[experimental] Ta2GaC (MAX phase, P63/mmc, 8 atoms per cell): conventional cell volume = 112.9 Å³
[experimental] MgC2 (P42/mnm, 6 atoms per cell, powder, diffraction): conventional cell volume = 77.71 Å³
[experimental] CsSb (P212121, Z = 8, diffraction): conventional cell volume = 738.5 Å³
[experimental] RhAl (B2, Pm-3m, Z = 1): conventional cell volume = 26.48 Å³
[experimental] UGa5Fe (HoGa5Co type, P4/mmm, 7 atoms per cell): conventional cell volume = 122.3 Å³
[experimental] LaSiO3F (P-62c, 36 atoms per cell, diffraction): conventional cell volume = 473.4 Å³
[experimental] Lu (P63/mmc, 2 atoms per cell): conventional cell volume = 59.04 Å³
[experimental] K2NiF4 (K2NiF4 type, I4/mmm, Z = 2): conventional cell volume = 210.8 Å³
[experimental] V2CuH14C2N2O4F8 (P-1, 33 atoms per cell, 100 K, diffraction): conventional cell volume = 298.1 Å³
[experimental] Fe3P (tetragonal, I-4, 32 atoms per cell): conventional cell volume = 369.9 Å³
[experimental] SmSI (R-3m, hexagonal axes, 18 atoms per cell, diffraction): conventional cell volume = 583.5 Å³
[experimental] VN (fcc, Fm-3m, 8 atoms per cell, 298 K): conventional cell volume = 70.95 Å³
[experimental] TaF5 (C2/m, 48 atoms per cell, diffraction): conventional cell volume = 682.9 Å³
[experimental] TaSe2 (6R, R3m, hexagonal axes, 18 atoms per cell, phase reported at Ta excess x 0.03-0.25): conventional cell volume = 392.9 Å³
[experimental] Cs2Hg3I8 (Cm, Z = 2, 294 K, diffraction): conventional cell volume = 1176 Å³
[experimental] NiMn2O4 (cubic spinel, Fd-3m, Z = 8, 298 K): conventional cell volume = 588.5 Å³
[experimental] CsNaMoH4O6 (P212121, Z = 4, 295 K, diffraction): conventional cell volume = 752.6 Å³
[experimental] HgPr (CsCl type, Pm-3m, 2 atoms per cell): conventional cell volume = 54.87 Å³
[experimental] Mn (α, cubic, I-43m, 58 atoms per cell, 293 K): conventional cell volume = 708.3 Å³
[experimental] LiCl (rock-salt, Fm-3m, 8 atoms per cell, 298 K, salt in PDMS foam, dry N2, after cooling from 80 C, in situ XRD): conventional cell volume = 137 Å³
[experimental] H6C6SINO3 (Pna21, Z = 4, 130 K, diffraction): conventional cell volume = 870.5 Å³
[experimental] C9H5O2 (P-1, Z = 2, 173 K, diffraction): conventional cell volume = 324.5 Å³
[experimental] ZrP2(HO3)2 (P-3, Z = 1, X-ray powder diffraction): conventional cell volume = 141.8 Å³
[experimental] C8H9N3O2S2 (P-1, Z = 2, 293 K, diffraction): conventional cell volume = 505.3 Å³